Simulation summary

We ran r²SCAN on WRe2Rh3 (Pmma) and found that its heat of formation is -0.20 eV/atom. When Lu2Ge2O7 (C2/m) is calculated with HSE, the heat of formation is -2.75 eV/atom. We ran optPBE-vdW on AgCuSnY (No. 216) and found that its lowest zone-center optical phonon frequency (negative if imaginary) is 97.14 cm⁻¹. We ran r²SCAN on Na4HgSb2 (R-3m) and found that its r2SCAN-calculated gap in the absence of spin-orbit effects is 1.00 eV. When an As vacancy defect in As₂Rh (No. 14) (site 4e at 0.34 0.63 0.13, in the growth that favours it most) is calculated with r2SCAN with HSE06 band edges, the E_f(q = 0, EF = E_VBM) is 2.44 eV, the E_f(q = -1, EF = E_VBM) is 2.89 eV and the E_f(q = -2, EF = E_VBM) is 3.68 eV. When Al₁₂Na₁₀Ni₇O₃₆ (No. 12) is calculated with r²SCAN, the mean atomic volume is 10.1 A^3/atom. When HfP₄Sc₂Ti (No. 10) is calculated with r²SCAN, the P 3p-band center vs. EF (occupied states) is -3.69 eV. We ran r²SCAN on AgCIrY₂ (No. 123) and found that its unscreened Drude ħω_p is 3.93 eV, its minimum unscreened ħω_p over polarizations is 3.81 eV, its solar absorptivity of the opaque material is 51 %, its T_vis of a 10 nm film is 35 % and its spectral extent of optical hyperbolicity is 0.00 eV. When AlSb₂Y₆ (No. 189) is calculated with r2SCAN+rVV10, the number of electrons in occupied 4d states per Y atom is 2.1, the Y 4d-band center vs. EF (occupied states) is -1.86 eV, the number of electrons in occupied 3p states per Al atom is 2.5, the Al 3p-band center vs. EF (occupied states) is -1.65 eV, the number of electrons in occupied 5s states per Sb atom is 1.5 and the Sb 5s-band center vs. EF (occupied states) is -10.05 eV. When Cu16B15PS32 (P-4) is calculated with r2SCANh, the calculated bandgap is 1.40 eV. We ran r²SCAN on Co₅NiZr₆ (No. 71) and found that its mean atoms-in-molecules (AIM) basin volume for Zr is 14.5 Å3, its mean atoms-in-molecules (AIM) basin volume for Co is 18.6 Å3 and its mean atoms-in-molecules (AIM) basin volume for Ni is 18.3 Å3. We ran r²SCAN on MgTe (F-43m) and found that its dimensionless Fröhlich hole–LO-phonon coupling strength is 1.2 and its electron polaron coupling constant α is 0.52. When NbPt3 (Pm-3m) is calculated with LDA, the density of states within about 0.2 eV of the Fermi energy is 1.369 states/eV per atom and the mean Fermi velocity ⟨vF⟩ is 2.503 10⁵ m/s. Experiment gives SY (Fm-3m) a volume of 20.65 Å³/atom (diffraction). We ran mBEEF on NaCl-type SY and found that its mean atomic volume is 21.2 A^3/atom. We ran r²SCAN on perovskite BiInO₃ (No. 33) and found that its average linear coefficient of thermal expansion (CTE) at 100 K is 6.4 10⁻⁶/K, its average linear coefficient of thermal expansion (CTE) at 200 K is 8.7 10⁻⁶/K, its average linear coefficient of thermal expansion (CTE) at 300 K is 9.7 10⁻⁶/K, its average linear coefficient of thermal expansion (CTE) at 400 K is 10.1 10⁻⁶/K, its average linear coefficient of thermal expansion (CTE) at 500 K is 10.3 10⁻⁶/K and its average linear coefficient of thermal expansion (CTE) at 700 K is 10.5 10⁻⁶/K. We ran r2SCAN+U+rVV10 on Br₈Fe₂KNi (No. 1) and found that its formation energy relative to the convex hull is 85 meV/atom and its mass density is 3.95 g/cm^3. We ran r²SCAN on Ba₂H₅Ni (No. 107) and found that its mean atomic volume is 15.3 A^3/atom. When Al₈Cr₃Te₁₆ (No. 164) is calculated with r2SCAN+rVV10, the energy cost of exfoliation per unit area (ΔE_exf) is 14.8 meV Å⁻². We ran r2SCAN+U, scaled to measurement on O₆Sr₃Te (No. 14) and found that its Mn²⁺ luminescence energy from r2SCAN+U is 2.32 eV. We ran r²SCAN on L12 Cu3Au (Pm-3m) (remark: without LO-TO splitting) and found that its highest-frequency Γ mode without LO–TO splitting is 216 cm⁻¹. When Sc3CrO6 (R-3) is calculated with r2SCAN+U, the elastic stiffness C15 is 10.3 GPa. When HfV₄W (No. 216) is calculated with r²SCAN, the mean atomic volume is 15.0 A^3/atom. When C₃H₁₂B₅NO₁₀ (No. 2) is calculated with r²SCAN, the r2SCAN-calculated gap in the absence of spin-orbit effects is 6.89 eV. When RbSrBO3 (P63/mmc) is calculated with r²SCAN, the DOS effective mass md* of the conduction band is 0.51 m_0, the effective density of states in the conduction band at 300 K is 9.3e+18 cm^-3, the energy separation to the next conduction band is 1.93 eV, the effective hole mass is 2.4 m_0, the DOS effective mass m*_DOS (holes) is 3.2 m_0 and the effective density of states at the valence band edge at 300 K is 1.4e+20 cm^-3.